First-principles data

compound, space group, system, theory, volume [Å³/atom], experiment
monoclinic GeBiTe2Se, "C2, #5", -0.5% biaxial strain in the (001) plane, PET-OMat-S+D3(BJ) (machine-learned potential), 31, -
delafossite AgGaO2, "R-3m, #166", -, PET-OMat-S (machine-learned potential), 13, "AgGaO2 (Pna21): volume 13.59 Å³/atom (293 K, diffraction)"
cubic cesium carbide CsC10, "Im-3, #204", -, DFT-r2SCAN, 13, volume 12.42 Å³/atom (diffraction)
trigonal VMoSSe3, "P3m1, #156", -, r²SCAN+rVV10, 20, -
monoclinic Sc3BiSe4Te2, "Cm, #8", -, DFT (LDA), 26, -
orthorhombic Ti-Mo-Pt compound Ti3MoPt, "Cmcm, #63", -, DFT-r2SCAN, 16, -
rhombohedral Mn-Al compound MnAl5, "R-3c, #167", -, DFT-r2SCAN, 15, -
monoclinic Fr6H5Br, "C2/m, #12", -, r²SCAN+rVV10, 36, -
monoclinic sodium lithium lutetium sulfide NaLi2Lu3S6, "C2/m, #12", -, r²SCAN+D4, 20, -
orthorhombic cerium nickel silicide CeNiSi2, "Cmcm, #63", -, DFT-r2SCAN, 17, -
orthorhombic Sc3BS6, "Cmc21, #36", -, DFT-r2SCAN, 19, -
SiCl3, R-3, -, rev-vdW-DF2, 28, -
tetragonal YSbS, "P4/nmm, #129", -, DFT-r2SCAN, 24, -
rhombohedral niobium molybdenum lead germanide Nb3Mo3PbGe, "R3, #146", -, DFT-r2SCAN, 17, -
orthorhombic Sr2Au6SiAs, "Pmmn, #59", -, DFT-r2SCAN, 23, -
orthorhombic Ta-Pt-Pd compound TaPt2Pd, "Pmmn, #59", -0.8% biaxial strain in the (001) plane, DFT-PBEsol, 15, -